| crystal | space group | system | theory | remark | result | experimental value |
|---|---|---|---|---|---|---|
| Be2Si2As3P | C2 | O_P, in the growth regime where the defect forms most readily | r2SCAN with HSE06 band edges | - | formation energy for EF in the middle of the band gap 3.36 eV | - |
| AgSbSe2 | R-3m | - | r2SCAN+D4 | - | calculated electronic band gap 0.00 eV | AgSbSe2 (Fm-3m): band gap 0.58 eV (298 K) |
| TaTlK2O4 | Fmm2 | - | HSE06 | - | calculated electronic band gap 4.03 eV | - |
| Sb2Se3(100)/AgAlSe2(101) stack | - | - | r2SCAN+rVV10 with HSE06 band edges | - | Ev(Sb2Se3) - Ev(AgAlSe2) 0.0557 eV; Ec(Sb2Se3) - Ec(AgAlSe2) -0.916 eV | - |
| Mg3CaSi4O12 | C2 | holes | HSE06 with spin–orbit coupling | - | maximum power factor per unit relaxation time (PF/τ) at room temperature 15 ×10¹⁰ W/(m K² s); maximum power factor per unit relaxation time (PF/τ) at 600 K 19 ×10¹⁰ W/(m K² s); maximum power factor per unit relaxation time (PF/τ) at 900 K 20 ×10¹⁰ W/(m K² s) | - |
| ReW5La4O24 | P1 | - | HSE06 | - | cell volume per atom 15.3 Å^3/atom | - |
| Ga4SiO8 | C2/m | Sn on Ga's site, site 4i at 0.24 0 0.64, in the growth that favours it most | r2SCAN with HSE06 band edges | further charges may be stable | formation energy for EF in the middle of the band gap -0.08 eV | - |
| Cr2B | Fddd | - | r²SCAN | - | chromium 3d occupation number per atom 5.1; DOS-weighted average of E − EF over occupied Cr 3d states -2.46 eV; boron 2p occupation number per atom 2.6; DOS-weighted average of E − EF over occupied B 2p states -4.40 eV | - |
| AgGa2VO6 | C2/c | - | HSE06 | - | calculated lowest direct bandgap 3.74 eV; calculated Eg (with SOC) 3.71 eV | - |
| CuP2 | P21/c | - | r²SCAN | without LO-TO splitting | ω_max(Γ) 491 cm^-1 | CuP2 (monoclinic, P21/c): highest zone-centre phonon 496 cm⁻¹ (film, 300 K, Raman) |
| Ag3SiF7 | Cm | electrons | r2SCAN with spin–orbit coupling | - | maximum power factor per unit relaxation time (PF/τ) at room temperature 3.3 ×10¹⁰ W/(m K² s); maximum power factor per unit relaxation time (PF/τ) at 600 K 9.0 ×10¹⁰ W/(m K² s); maximum power factor per unit relaxation time (PF/τ) at 900 K 16 ×10¹⁰ W/(m K² s) | - |
| C8H5NiS3Se2 | P21 | - | r2SCAN+rVV10 | - | mean Ni Bader volume 12.7 Å³; mean C Bader volume 10.8 Å³; mean H Bader volume 6.4 Å³; mean Se Bader volume 29.0 Å³; mean S Bader volume 27.3 Å³ | - |
| Al2MgTeO6 | C2/c | - | r²SCAN | - | bulk modulus B0 110 GPa | - |
| HgNaSe | C2/m | +2% axial strain in the [001] direction | PBEsol | - | mh* (harmonic average over directions) 0.495 mₑ; strain energy 0.334 meV atom⁻¹; longitudinal stress in uniaxial tension (+) or compression (−) 0.257 GPa | - |
| ZrSb | P63/mmc | - | r²SCAN | - | total magnetic moment per atom 0.00 μ_B/atom | - |
| ZnMg2O3 | Cmc21 | Mg_Zn, in the growth regime where the defect forms most readily | r2SCAN with HSE06 band edges | - | formation energy for EF in the middle of the band gap 0.16 eV | - |
| NbTa2S6 | P-31m | - | PBEsol+DMFT | - | maximum long-time d-shell magnetic moment in the paramagnetic phase 0.208 Bohr magnetons; largest instantaneous d-electron local moment 1.691 Bohr magnetons; mass enhancement factor 1.068 | - |
| α-V2Zn2O7 | - | - | HSE06+BSE | - | EB of the lowest-lying direct exciton 1.143 eV; lowest bright exciton energy 2.993 eV; refractive index at 589 nm including excitonic effects 2.185 | - |
| Ba2Rh2Zn | R-3m | -2.4% biaxial strain in the (0001) plane | PET-OMat-S (machine-learned potential) | - | strain energy 12.16 meV atom⁻¹; mean in-plane stress σ∥ (positive = tensile) -2.400 GPa | - |
| TaMgBa2O6 | Fm-3m | - | r²SCAN | - | imaginary dielectric function ε2 (interband only) at 3 eV 0.08; imaginary dielectric function ε2 (interband only) at 5 eV 0.28 | - |
| C2H24Co2N22O8 | P-1 | - | r2SCAN+rVV10 shifted to the HSE06 gap | - | RI at 589 nm (vibration direction 23° from b) 1.66; refractive index for 589 nm light polarised at an angle of 23° to the a-axis 1.88; refractive index n for 589 nm light polarised at 28° to the c axis 2.08 | - |
| CaSi2 | I41/amd | (001) facet, Ca termination above Si and, on the other side, Si termination above Si | r²SCAN | - | mean surface excess energy per unit area 1.10 J/m2; average tensile surface stress (τ11 + τ22)/2 2.5 N/m | - |
| AlGa2SbTe3 | Cm | - | PET-OMAD-S (machine-learned potential) | - | bulk modulus B0 29 GPa | - |
| SnCdTl2Te4 | I-42m | temperature: 300 | Boltzmann equation in PBEsol | relaxed again to a volume 8% smaller than its try's | mean frequency-normalised phonon broadening at room temperature from Boltzmann transport with the PBEsol functional 8.90 % | - |